We ran r²SCAN+U+rVV10 on CoPbCsCl$_{5}$ (space group C2/c) and found that its energy above hull is 84 meV/atom, its density is 3.66 g/cm³ and its formation energy with spin-orbit coupling is -1.408 eV/atom.
When Sn$_{5}$Nb$_{6}$La (space group R$\bar{3}$m) is calculated with r²SCAN, the absorption of a small sphere in water (400 to 700 nm) is 12 μm²/μm³ and the absorption of a small sphere in water (700 to 1350 nm) is 4.9 μm²/μm³.
We ran SevenNet-0 (machine-learned potential) on the (10-10) surface of CoPt2Ni3 (space group P-3m1) (6.8 Å film) and found that its surface energy is 1.73 J/m2.
We ran r²SCAN+U on a neutral Sr vacancy in TiMnSr$_{4}$O$_{8}$ (space group Cmmm) (4i site at (0, 0.35, 0), Sr-rich conditions) and found that its change of net moment is 2 μB.
We ran r²SCAN+rVV10 with HSE06 band edges on InSe(0001) [P$\bar{6}$m2] on a hexagonal InGaO$_{3}$(0001) substrate and found that its valence offset (film less substrate) is 2.11 eV and its conduction offset (film less substrate) is -0.08 eV.
When TiSrSi$_{2}$O$_{7}$ (space group Cmcm) is calculated with r²SCAN, the distance to the next valence band is 0.00 eV.
We ran r²SCAN on Ni$_{7}$Er$_{3}$B$_{2}$ (space group P6$_{3}$/mmc) and found that its permittivity at 633 nm (ε1) is -4.7 and its permittivity at 633 nm (ε2) is 23.
When Sc$_{2}$CuAgSe$_{4}$ (space group I$\bar{4}$2m) (ε_[001] = +0.75%, uniaxial) is calculated with PBEsol, the energy relative to the unstrained cell is 0.091 meV/atom and the uniaxial stress, positive in tension is 0.158 GPa.
We ran r²SCAN with HSE06 band edges on Ga on Cu's site in Cu2GaAlO4 (space group P-3m1) (remark: further charges may be stable) and found that its emission width at 300 K (electron capture at charge +1) is 0.41 eV.
When CaMo2O5(SeO3)2 (space group P-1) is calculated with r²SCAN+rVV10, the field gradient Vzz (Ca) is 2.13 ×10²¹ V/m², the field gradient's asymmetry (Ca) is 0.94, the quadrupole coupling size (Ca) is 2.10 MHz and the highest NQR line (Ca) is 0.406 MHz.
We ran r²SCAN+rVV10 on Al$_{5}$PtRu$_{4}$ (space group P4/mmm) (in the Co$_{4}$PtAl$_{5}$ lattice) and found that its density of states within about 0.2 eV of the Fermi level is 0.480 states/eV per atom.
We ran a Pourbaix diagram (r²SCAN+U, with tabulated energies of ions and oxides) on V$_{5}$O$_{12}$ (space group P2$_{1}$/c) (pH: 7) and found that its driving force to decompose in water at pH 7 and 1.23 V is 0.14 eV per atom, its share of its atoms other than O and H that dissolve or leave as gas at pH 7 and 1.23 V is 100 % and its volume of the solids with oxygen that it turns into at pH 7 and 1.23 V, over its own is 0.0.
We ran HSE06 on IrPbBaGe$_{2}$ (space group I4mm) (remark: without LO-TO splitting) and found that its top optical phonon is 213 cm-1.
We ran HSE06 + SOC on Cd0.0625Mg0.9375S/Ge on GaAs(110) and found that its hole barrier from the first layer into the second is -3.13 eV, its computed first layer's gap is 4.26 eV and its computed second layer's gap is 0.711 eV.
When potassium pentachlorooxomolybdate(V) (K$_{2}$MoOCl$_{5}$) (space group Pnma) is calculated with r²SCAN+U+rVV10, the electrons per atom (filled shells, Cl 3p) is 5.5 and the band centre from the valence band top (filled shells, Cl 3p) is -1.59 eV.
We ran r²SCAN + SOC on ZrMn$_{2}$F$_{8}$ (space group C2/m) and found that its magnetic anisotropy constant is 0.097 MJ/m³ and its magnetic anisotropy energy is 0.044 meV per magnetic atom.